{"compound": "selenium", "space_group": "C2/m, no. 12", "method": "r2SCAN+rVV10", "shear modulus [GPa]": 15.0, "Young's modulus [GPa]": 38.1, "Poisson ratio": 0.27, "density [g/cm³]": 5.15, "hydrostatic bulk modulus [GPa]": 16.1, "universal anisotropy index": 13, "expt.": "Se (amorphous): shear modulus = 3.76 GPa (ultrasonic sound velocity), Young's modulus = 9.62 GPa, Poisson's ratio = 0.323; Se (phase not stated): density = 4.79 g/cm³ (at STP), bulk modulus = 9.1 GPa (298 K, isothermal)"}
{"compound": "LiMnSe₂", "space_group": "Pbcn, no. 60", "method": "r2SCAN", "shear modulus [GPa]": 24, "Young's modulus [GPa]": 64}
{"compound": "La₄Sn₂Sb", "space_group": "I-42d, no. 122", "method": "r2SCAN", "shear modulus [GPa]": 27, "Young's modulus [GPa]": 69}
{"compound": "MgCoRhS4", "space_group": "Imma", "method": "r2SCAN", "shear modulus [GPa]": 43, "Young's modulus [GPa]": 113}
{"compound": "HfCo₄Ga₃", "space_group": "P4/mmm, no. 123", "method": "r2SCAN", "shear modulus [GPa]": 94.0, "Young's modulus [GPa]": 238, "Poisson ratio": 0.26, "density [g/cm³]": 10.2, "hydrostatic bulk modulus [GPa]": 168, "universal anisotropy index": 0.24}
{"compound": "tetragonal perovskite TiSnO3", "space_group": "P4mm", "method": "r2SCAN", "shear modulus [GPa]": 40.7, "Young's modulus [GPa]": 103, "Poisson ratio": 0.27, "density [g/cm³]": 5.37, "hydrostatic bulk modulus [GPa]": 57.7, "universal anisotropy index": 2.9, "expt.": "TiSnO3 (R-3): bulk modulus = 23 GPa (synchrotron powder diffraction in a diamond anvil cell to 19 GPa)"}
{"compound": "CoRhTeO₆", "space_group": "P-31c, no. 163", "method": "r2SCAN+U", "shear modulus [GPa]": 69.7, "Young's modulus [GPa]": 181, "Poisson ratio": 0.30, "density [g/cm³]": 6.44, "hydrostatic bulk modulus [GPa]": 137, "universal anisotropy index": 0.52}
{"compound": "La₂Ni₄RhGe₃", "space_group": "P-4m2, no. 115", "method": "r2SCAN", "shear modulus [GPa]": 36.0, "Young's modulus [GPa]": 98.8, "Poisson ratio": 0.37, "density [g/cm³]": 8.16, "hydrostatic bulk modulus [GPa]": 127, "universal anisotropy index": 0.81}
{"compound": "Sr₂AgSi₂", "space_group": "C2/m, no. 12", "method": "r2SCAN", "shear modulus [GPa]": 27.6, "Young's modulus [GPa]": 68.7, "Poisson ratio": 0.25, "density [g/cm³]": 4.32, "hydrostatic bulk modulus [GPa]": 42.2, "universal anisotropy index": 1.0}
{"compound": "NdZnPO", "space_group": "R-3m", "method": "r2SCAN", "shear modulus [GPa]": 57.3, "Young's modulus [GPa]": 145, "Poisson ratio": 0.27, "density [g/cm³]": 5.99, "hydrostatic bulk modulus [GPa]": 104, "universal anisotropy index": 0.08}
{"compound": "La₂PN", "space_group": "P2/c, no. 13", "method": "r2SCAN", "shear modulus [GPa]": 36.0, "Young's modulus [GPa]": 88.7, "Poisson ratio": 0.23, "density [g/cm³]": 5.45, "hydrostatic bulk modulus [GPa]": 54.0, "universal anisotropy index": 0.74}
{"compound": "V4AlC4", "space_group": "I4/m", "method": "r2SCAN", "shear modulus [GPa]": 152, "Young's modulus [GPa]": 375}
{"compound": "MgZnHfO₄", "space_group": "Imma, no. 74", "method": "r2SCAN", "shear modulus [GPa]": 76.7, "Young's modulus [GPa]": 198, "Poisson ratio": 0.29, "density [g/cm³]": 6.78, "hydrostatic bulk modulus [GPa]": 154, "universal anisotropy index": 0.53}
{"compound": "La2Cu6Si3", "space_group": "P-62m", "method": "r2SCAN", "shear modulus [GPa]": 37.1, "Young's modulus [GPa]": 99.0, "Poisson ratio": 0.34, "density [g/cm³]": 6.53, "hydrostatic bulk modulus [GPa]": 100, "universal anisotropy index": 0.05}
{"compound": "SrMg₄Ni", "space_group": "Pmma, no. 51", "method": "r2SCAN", "shear modulus [GPa]": 20.0, "Young's modulus [GPa]": 50.8, "Poisson ratio": 0.27, "density [g/cm³]": 2.81, "hydrostatic bulk modulus [GPa]": 36.2, "universal anisotropy index": 1.0}
{"compound": "Sc₂Hf₂N₃", "space_group": "C2/m, no. 12", "method": "r2SCAN", "shear modulus [GPa]": 131.3, "Young's modulus [GPa]": 320}
{"compound": "La₂Ni₄IrGe₃", "space_group": "P-4m2, no. 115", "method": "r2SCAN", "shear modulus [GPa]": 38.4, "Young's modulus [GPa]": 104, "Poisson ratio": 0.36, "density [g/cm³]": 8.99, "hydrostatic bulk modulus [GPa]": 122}
{"compound": "GeIrO₄", "space_group": "Cmmm, no. 65", "method": "r2SCAN", "shear modulus [GPa]": 116, "Young's modulus [GPa]": 303}
{"compound": "ordered CuSe₀.₅S₁.₅", "space_group": "Pm, no. 6", "method": "r2SCAN", "shear modulus [GPa]": 31.4, "Young's modulus [GPa]": 83.4, "Poisson ratio": 0.33, "density [g/cm³]": 4.87, "hydrostatic bulk modulus [GPa]": 80.7, "universal anisotropy index": 0.89}
{"compound": "potassium pertechnetate", "space_group": "Pbcn, no. 60", "method": "r2SCAN+rVV10", "shear modulus [GPa]": 10, "Young's modulus [GPa]": 26}
{"compound": "NbAuBi", "space_group": "I4/mmm", "method": "r2SCAN", "shear modulus [GPa]": 27.3, "Young's modulus [GPa]": 74.1, "Poisson ratio": 0.36, "density [g/cm³]": 12.6, "hydrostatic bulk modulus [GPa]": 84.5, "universal anisotropy index": 3.3}
{"compound": "ordered Ga₀.₅Al₀.₅N", "space_group": "P3m1, no. 156", "method": "r2SCAN", "shear modulus [GPa]": 122, "Young's modulus [GPa]": 306, "Poisson ratio": 0.25, "density [g/cm³]": 4.75, "hydrostatic bulk modulus [GPa]": 204, "universal anisotropy index": 0.10}
{"compound": "double perovskite Sr₂HoSbO₆", "method": "r2SCAN", "shear modulus [GPa]": 80.7, "Young's modulus [GPa]": 205, "Poisson ratio": 0.27, "density [g/cm³]": 6.64, "hydrostatic bulk modulus [GPa]": 149, "universal anisotropy index": 0.12, "expt.": "Sr2HoSbO6 (tetragonal): density = 6.69 g/cm³"}
{"compound": "Cu3Al", "space_group": "Pmmn", "method": "r2SCAN", "shear modulus [GPa]": 52.4, "Young's modulus [GPa]": 141, "Poisson ratio": 0.35, "density [g/cm³]": 7.50, "hydrostatic bulk modulus [GPa]": 152, "universal anisotropy index": 0.78, "expt.": "Cu3Al (bcc, Im-3m): Young's modulus = 81.4 GPa (polycrystal, 873 K)"}